Calculated properties

With r2SCAN+D3(BJ), we obtain for trigonal Ga₂ZnGeO₆ [P3̄m1] a V/N of 11.0 Å³/atom.
Calculations on cubic CaSiO₃ perovskite with PBEsol yield a V/N of 9.1 Å³/atom. When CaSiO3 (P-1) is measured, the volume is 13.36 Å³/atom (diffraction).
With r2SCAN, we obtain for HoTl [Pm-3m] a ΔE_f of -0.43 eV/atom.
With r2SCAN+rVV10, we obtain for monoclinic NiSr₂Sb₂ [C2/m] an interband ε_2 at 0.5 eV of 12, an interband ε_2 at 0.75 eV of 7.3, an interband ε_2 at 1 eV of 5.0, an interband ε_2 at 1.25 eV of 12, an interband ε_2 at 1.5 eV of 14 and an interband ε_2 at 2 eV of 12.
With r2SCAN+rVV10 with HSE06 band edges, we obtain for a Cu₂CdSiTe₄(001)/tetragonal GeO₂(100) junction a valence band offset E_v(Cu₂CdSiTe₄) − E_v(GeO₂) of 3.77 eV and a conduction band offset E_c(Cu₂CdSiTe₄) − E_c(GeO₂) of 1.16 eV.
Calculations on monoclinic ZnAgLiSiO₄ [Pc] with HSE06 yield a computed smallest direct gap of 3.67 eV, a computed band gap with SOC of 3.07 eV, a density ρ of 4.85 g cm⁻³ and an energy above the convex hull of competing phases of 19 meV/atom.
With r2SCAN+rVV10, we obtain for CsHoCdTe3 [Cmcm] (remark: 4f levels left out) an energy above the convex hull of 0.0 meV/atom, a density ρ of 6.00 g cm⁻³ and a formation energy E_f calculated with spin–orbit coupling (SOC) of -1.283 eV/atom. As measured, CsHoCdTe3 (Cmcm) has a density of 5.977 g/cm³ (orthorhombic, X-ray density).
With r2SCAN+rVV10, we obtain for BaSrPbCl6 [P-31c] a DOS-weighted average of E − E_VBM over occupied Cl 3p states of -1.48 eV.
With r2SCAN shifted to the HSE06 gap, we obtain for orthorhombic Cu₂CsH₃ [Cmcm] an a-axis refractive index at 589 nm of 2.29, a real part of the refractive index for E ∥ b at 589 nm of 1.99 and a n_c(589 nm) of 2.58.
Calculations on LaScRuGe2 [I-4m2] with r2SCAN yield an occupation n_5d per La atom of 2.2, a DOS-weighted average of E − E_F over occupied La 5d states of -2.31 eV, an occupation n_4f per La atom of 0.2, a DOS-weighted average of E − E_F over occupied La 4f states of -1.68 eV, an occupation n_3d per Sc atom of 1.8 and a DOS-weighted average of E − E_F over occupied Sc 3d states of -1.87 eV.
With r2SCAN, we obtain for orthorhombic GaZn₃Ti₄ [Pmmm] a computed band gap of 0.00 eV.
With r2SCAN+rVV10, we obtain for the 121Sb Mössbauer spectrum of Sc2SbTe [P63/mmc] a Sb isomer shift relative to InSb of 1.57 mm/s, a nuclear quadrupole coupling constant of antimony of -1.33 mm/s, a principal EFG component V_zz at the Sb site of 3.04 ×10²¹ V/m² and a η_Q(Sb) of 0.00.